First-principles data

Na5OsO6 (C2/m) was studied in HSE, where its electronic permittivity equals 3.66, its refractive index equals 1.91, its birefringence equals 0.112, its reflectance below the gap equals 0.098 and its electronic polarisability equals 15.9 Å³ per formula unit.
Within r²SCAN, CdInAsTe (R3m) is found to have a density of 5.64 g/cm³, an energy above competing phases of 42 meV/atom and a cohesive energy of 2.59 eV/atom.
RbCuFe(PO4)2 (P2_1/c) was studied in r2SCAN+U shifted to the HSE06 gap, where its refractive index at long wavelengths equals 1.73, its electronic permittivity equals 3.00, its refractive index at 589 nm equals 1.77, its birefringence at long wavelengths equals 0.088, its birefringence at 589 nm equals 0.102 and its Abbe number equals 28.
When SnO2 (P42/mnm) is measured, the volume is 11.91 Å³/atom (diffraction). Within MS-B86bl, tin dioxide (Pnma) is found to have a volume of 12 Å³/atom.
Within r²SCAN, TaNb14Rh (P4/mmm) is found to have a mean Bader charge (Ta) of -0.16 e, a mean Bader charge (Nb) of 0.12 e and a mean Bader charge (Rh) of -1.49 e.
Within r²SCAN, CaPt4Ge12 (Im-3) is found to have an absorption of a small sphere in water (400 to 700 nm) of 15 μm²/μm³ and an absorption of a small sphere in water (700 to 1350 nm) of 5.2 μm²/μm³.
trigonal Si3N4(10-10) on perovskite KTaO3(110) was studied in r2SCAN+rVV10, where its work of separation equals 2.92 J/m², its shortest distance across equals 1.66 Å and its interface dipole equals 3.03 eV.
Within r²SCAN, Ca2Ru2As2N (C2/m) is found to have a wavelength (dip in reflectance) of 450 nm and a reflectance (dip in reflectance) of 40 %.
VFeCoRh (I-4m2) was studied in r2SCAN+SOC, where its spin magnetisation equals 0.77 T.
Within r²SCAN, TaMo4N3 (P-6m2) is found to have a volume of 12 Å³/atom.
The (10-10) surface plane of BaCa2Se3 (P-3m1) (terminated by a half-occupied layer of BaSe over CaSe) was studied in r2SCAN+rVV10, where its filled surface states above valence top equals 0.23 eV and its tensile surface stress averaged over directions equals 0.0 N/m.
La5Cu4Ag (P4/mmm) was studied in r²SCAN, where its mean Bader charge (La) equals 1.22 e, its mean Bader charge (Cu) equals -1.23 e and its mean Bader charge (Ag) equals -1.20 e.
Mg6CoMnO8 (P4/mmm) was studied in r2SCAN+U, where its net magnetic moment equals 0.0 μB/atom.
Within HSEsol, osmium digermanide (C2/m) is found to have a formation energy of -0.2 eV/atom.
CaLaMgIn (F-43m) was studied in r²SCAN, where its electrons per atom (filled shells, La 5d) equals 2.7, its band centre from the Fermi level (filled shells, La 5d) equals -1.61 eV, its electrons per atom (filled shells, La 4f) equals 0.1, its band centre from the Fermi level (filled shells, La 4f) equals -0.82 eV, its electrons per atom (filled shells, In 5s) equals 1.4 and its band centre from the Fermi level (filled shells, In 5s) equals -5.46 eV.
The (110) surface plane of HfNiGe (F-43m) (12.3 Å thin film) was studied in r2SCAN+rVV10, where its surface electron affinity equals 4.1 eV.